crystal	symmetry	case	theory	result	expt.
Li7N2H	R-3m, No. 166	-	r²SCAN shifted to the HSE06 gap	refractive index at 589 nm (E ⊥ c) 2.31; refractive index at 589 nm for light polarized along c 2.34	-
Zn2TaN3	Cmc21, No. 36	-	evGW0	computed energy gap 3.83 eV	Zn2TaN3 (alloy, P63mc): band gap 2.4 eV (film, UV-Vis absorption)
Tl2CuMnCl6	I4/m, No. 87	-	r²SCAN+U	electron density-of-states effective mass 2.9 m_0; effective density of states in the conduction band at 300 K 1.2e+20 cm^-3; E(next same-spin CB) − E(lowest CB) 3.71 eV; spin splitting between the conduction band edges 3.08 eV; hole effective mass m_h* 0.89 m_0; m*_DOS,h 1.0 m_0	-
LaCu4P3(102) surface	P4/nmm, No. 129	-	DFT (r2SCAN)	electron work function 4.07 eV	-
SrCo(PO4)2	R-3, No. 148	-	r²SCAN+U	electron density-of-states effective mass 11 m_0; effective density of states in the conduction band at 300 K 9.5e+20 cm^-3; E(next same-spin CB) − E(lowest CB) 0.23 eV; hole effective mass m_h* 4.4 m_0; m*_DOS,h 8.2 m_0; valence-band effective DOS at 300 K 5.9e+20 cm^-3	-
NbO2	P-1	at 600 K	DFT (r2SCAN)	upper cut-off frequency enclosing 50% of the integrated spectral thermal conductivity κ(ω) for 100 nm grains 86 1/cm; upper cut-off frequency enclosing 90% of the integrated spectral thermal conductivity κ(ω) for 100 nm grains 236 1/cm	-
CaBi2O4	Cm	-	r²SCAN shifted to the HSE06 gap + SOC	n_∞ 2.35; ε_∞ 5.51; n at 589 nm 2.54; static electronic birefringence 0.075; birefringence value (Δn) at λ = 589 nm 0.124; lowest photon energy with direct absorption coefficient α_dir ≥ 1 μm⁻¹ 2.56 eV	-
NaCaAlH6	F-43m, No. 216	-	hybrid DFT (HSE06)	computed energy gap 3.21 eV	-
zinc-blende ZnO	-	-	hybrid DFT (HSE06)	lattice thermal conductivity along the a axis at 300 K from the Boltzmann transport equation with HSE06 59.58 W/(m·K); lattice contribution to the thermal conductivity along b at 300 K (Boltzmann transport, HSE06 hybrid functional) 59.58 W/(m·K); lattice thermal cond. κ_latt ∥ c (T = 300 K, HSE06, Boltzmann eq.) 59.58 W/(m·K); Λ at κ_cum/κ_L = 0.5 (HSE06 phonon BTE, 300 K) 149.6 nm; mean lattice contribution to the thermal conductivity at 300 K with all elements monoisotopic (Boltzmann equation, HSE06) 66.84 W/(m·K); relative contribution of four-phonon processes to the scattering of heat-carrying modes at 300 K, from the Boltzmann transport equation with HSE06 11.6 %	ZnO (P63mc): thermal conductivity 54 W/(m K) (single crystal, along c, 300 K); ZnO (wurtzite, P63mc): thermal conductivity 60 W/(m K) (in the basal plane)
P21/m PbTi3O7(100)/P-4m2 Ga2AsP(100) [zincblende (110)] heterointerface	-	-	r²SCAN+rVV10 with HSE06 band edges	valence band offset E_v(PbTi3O7) − E_v(Ga2AsP) -1.48 eV; conduction band offset E_c(PbTi3O7) − E_c(Ga2AsP) 0.0495 eV	-
InN	I4/mmm, No. 139	neutral N vacancy (V_N), (001)-oriented, in-plane biaxial strain of -2.4%, supercell size 32 atoms	DFT (PBEsol)	average outward movement of the atoms coordinating the defect site 0.009 Å; maximum host-atom displacement Δr_max 0.053 Å	-
TiNbAl6	C2/m, No. 12	-	PET-OMat-S (machine-learned potential)	cell volume per atom 15.9 Å³ per atom	-